Compound  Symmetry  Case  expt.  Functional  Remark  Result
SiRuGe  P4/nmm  -  -  GGA-PBEsol  -  mass per unit volume 7.448 g/cm³; average distance from each atom to its closest neighbor 2.414 Å; cell length a 4.095 Å; unit-cell edge length c 5.366 Å; Si-site bond length averaged over the 9 nearest neighbours 2.652 Å
Na2OsTaO6  C2/m  -  -  r2SCAN meta-GGA  -  mass per unit volume 7.44 g/cm³; cohesive energy 5.69 eV atom⁻¹; density of states at the Fermi level 0.061 per eV per atom
LaBiO2I2  P4mm  sheet, 1 layer  -  PBE+D3(BJ)  -  cleavage energy Ecl 0.32 J/m²
CuCrSe₂  R3m  -  -  HSE06 hybrid DFT  -  magnetic moment 0.00 μB/atom
SrCaZnN2  Cmcm  -  -  PET-OMAD-S (machine-learned potential)  -  bulk modulus 75 GPa
InGaS₃  P3̄m1  -  -  r2SCAN+rVV10  -  mass per unit volume 4.17 g/cm³; energy relative to competing phases 36 meV per atom; cohesive energy 3.75 eV atom⁻¹
W₂NbCN₂  P3m1  -  -  GGA-PBEsol  -  wavenumber of the lowest-lying optical phonon at the Brillouin zone centre (negative if imaginary) 115.5 cm^-1; 300 K lattice-scattering resistivity in the basal plane 23.79 μΩ cm; phonon-limited resistivity along the c axis at 300 K 28.09 μΩ cm; electron-phonon interaction constant lambda 0.514; electronic mean free path at T = 300 K 6.266 nm
BaCl₂  Fm3̄m  constrained to the SrCl₂ lattice  -  revPBE+D3  -  Voigt-Reuss-Hill Poisson ratio ν_VRH 0.386; longitudinal wave speed cL in a polycrystal 4.173 km s⁻¹; aggregate shear-wave velocity VS 1.799 km s⁻¹; elastic Debye temperature θD 196.1 K
+1% strained Ir(111) with a surface layer of Rh  -  -  -  RPBE with the computational hydrogen electrode  -  ORR overpotential η_ORR 1.16 V; overpotential for the hydrogen evolution reaction 0.30 V
Ge  -  under an applied pressure of 2 GPa  Ge (Fd-3m) at ambient pressure: hole mobility 1900 cm²/(V s) (295 K); Ge (diamond cubic, Fd-3m) at ambient pressure: electron mobility 0.39 m²/(V s) (298 K)  PBEsol on HSE06 bands + spin-orbit coupling  -  isotropically averaged electron mobility μe at 300 K 3142 cm²/Vs; μh (300 K, directional average) 1946 cm²/Vs
LuScNi₂B₈  Amm2  -  -  GGA-PBEsol  -  magnetic moment 0.00 μB/atom
K₂Cr₂O₇  C2/m  -  -  HSE06 hybrid DFT  -  calculated Eg^dir 4.18 eV
LiNiF₄  P2₁/c  -  -  r2SCAN meta-GGA  the magnetic order is undecided  magnetic moment 0.17 μB/atom
Cs₂H₆TeO₆Cl₂  P2₁/c  -  -  HSE06 hybrid DFT  -  calculated Eg^dir 5.21 eV
ThBeGe  P6₃/mmc  -  -  r2SCAN+rVV10  -  ΔHf -0.72 eV atom⁻¹
Ge₂SeCl₂  P3̄m1  -  -  r2SCAN+D4  -  V/N 24.8 Å3/atom
Mg₃ZnO₄  P4/mmm  -  -  PET-MAD-S 1.6 (machine-learned potential)  -  V/N 9.4 Å3/atom
(NO₂)BrF₆  R3̄  -  -  BSE on r2SCAN  -  X-ray linear dichroism (XLD) at the nitrogen K edge 23.031 Mb; BSE depth of the lowest-energy N K-edge XAS peak below the CBM 9.2 eV
AuAg₂In  P3̄m1  -  -  r2SCAN meta-GGA  -  electron-phonon resistivity at 300 K 7.4 μΩ cm
TlHf₂ZrS₆  Cm  (001) face, alternate slab termination  -  r2SCAN meta-GGA  -  E_surf 0.14 J/m²
AlB2-type NbB2  P6/mmm  -  -  GGA-PBEsol  -  DOS near EF (about ±0.2 eV) 0.339 states/eV per atom; avg. Fermi velocity vF 8.239 10⁵ m/s; Drude plasma energy ħω_p averaged over directions 8.506 eV; ab-plane unscreened plasma frequency 8.393 eV; unscreened plasma frequency along c 8.727 eV; ⟨ρλ⟩ (orientational average) 6.023 10⁻¹⁶ Ω m²
delafossite CuAlO2  R-3m  -  thermal conductivity 3.5 W/(m K) (delafossite, 298 K)  GGA-PBEsol  -  wavenumber of the lowest-lying optical phonon at the Brillouin zone centre (negative if imaginary) 154.8 cm^-1; average lattice thermal conductivity at 300 K 60.44 W/m·K; lattice contribution to the thermal conductivity normal to the c axis at 300 K 55.20 W/m·K; average κL at 300 K (isotopically pure) 61.29 W/m·K
MgPtO₃  R3̄  -  -  vdW-DF-cx  -  V/N 10.8 Å3/atom
YGaHf₂Se₆  P3̄1m  -  -  HSE06 hybrid DFT  -  calculated Eg^dir 1.19 eV